| Crystal | Symmetry | Case | Method | Remark | Result | lab value |
|---|---|---|---|---|---|---|
| Li2AuI3 | P-42m | - | r2SCAN+rVV10 | - | net moment 0.00 μB/atom | - |
| ordered Mg0.5Zn0.5O | R-3m | uniaxial strain ε = -1.6% along [1-100] | DFT-LDA | - | energy relative to the unstrained cell 2.191 meV/atom; uniaxial stress, positive in tension -4.787 GPa | - |
| TlGeH | P-3m1 | - | r2SCAN+rVV10, for the best-conducting or the mean polarisation | - | energy of the lowest plasmon for the best-conducting or the mean polarisation 11.19 eV | - |
| Sc2ICl2 | C2/m | - | HSE | - | calculated band gap 0.87 eV | - |
| Rh2FeIn | Fm-3m | - | phonons alone in PBEsol, with the spins held in order, at 300 K | - | phonon-limited resistivity at 300 K 7.14 μΩ cm; phonon-limited mean free path of electrons at 300 K 46.9 nm | - |
| ilmenite-type TiSnO3 | - | - | DFT-LDA | - | energy of formation -2.63 eV/atom | - |
| MgCu2-type HfMo2 | - | - | r²SCAN | - | shear modulus 71 GPa; Young's modulus 191 GPa | - |
| NbMoN | P3m1 | - | r²SCAN | - | resistivity times mean free path, ρλ (mean over directions) 6.751 10⁻¹⁶ Ω m²; resistivity times mean free path, ρλ (in the basal plane) 7.232 10⁻¹⁶ Ω m²; resistivity times mean free path, ρλ (along c) 5.958 10⁻¹⁶ Ω m²; Poisson's ratio (Hill average) 0.354; longitudinal speed of sound in a polycrystal 6.557 km/s; transverse speed of sound in a polycrystal 3.113 km/s | - |
| ZnSbAs | Pna21 | - | r2SCAN+D4 | - | net moment 0.00 μB/atom | - |
| CdInGaTe4 | I-4 | - | r2SCAN+rVV10 | - | volume 33.4 Å³/atom | - |
| IrO(OH) | Pmn21 | - | r²SCAN | - | energy of formation -0.82 eV/atom | - |
| AgP2VSe6 | C2 | - | r2SCAN+D3(BJ) | doubtful: the run may have ended in a false, metastable or unconverged electronic or spin state | calculated band gap 0.00 eV | - |
| ScInAl2N4 | P4mm | - | B3LYP | - | calculated smallest direct gap 2.350 eV | - |
| NaBiTi2O6 | R3 | - | HSE | - | static permittivity 98.8 | Bi0.5Na0.5TiO3 (alloy, R3c): static permittivity = 302.6 (ceramic, at 1 kHz) |
| ordered In0.5Ga0.5N | R-3m | - | GGA-PBEsol | - | shear modulus (Hill average) 91.79 GPa; Young's modulus (Hill average) 238.7 GPa; elastic constant C11 327.0 GPa; elastic constant C12 169.2 GPa; elastic constant C13 96.71 GPa | - |
| AgIn5Se8 | P-42m | - | HSE | - | calculated least direct gap 1.28 eV | band gap = 1.1 eV (polycrystal, UV-vis absorption edge) |
| La2MgCoO6 | P21/c | double counting: following, kelvin: 600 | PBEsol+DMFT at 600 K | - | magnetic ions' share of the states at the poorer edge of that gap 71 % | - |
| Ca point defect in the Al18Ga18N36 host | - | - | HSE06 level and multiphonon plus radiative capture, with detailed balance | - | DLTS peak temperature 466 K | - |
| CsAu3Ga2Sb2 | P-4m2 | (001) surface | r2SCAN+rVV10 | - | surface energy 0.36 J/m2 | - |
| Nb4FeSe8 | C2/m | nanosheet, 2-layer | PBE+D3(BJ) | doubtful | cleavage energy 0.62 J/m2 | - |
| Hf2Pd | I4/mmm | - | r²SCAN | - | density 13.31 g/cm³; energy above competing phases -46 meV/atom; cohesive energy 6.12 eV/atom; states at Fermi level 0.57 per eV per atom | - |
| ordered Sb2Se1.5S1.5 | P2/m | nanosheet, 2-layer | PET-OMat-S+D3(BJ) (machine-learned potential) | - | cleavage energy 0.34 J/m2 | - |
| ordered NaMg0.5Hg1.5 | P63/mmc | - | r²SCAN | - | volume 24.7 Å³/atom | - |
| HfCu2Si2 | I4/mmm | - | r²SCAN | - | energy above competing phases 21 meV/atom; states at Fermi level 0.21 per eV per atom | - |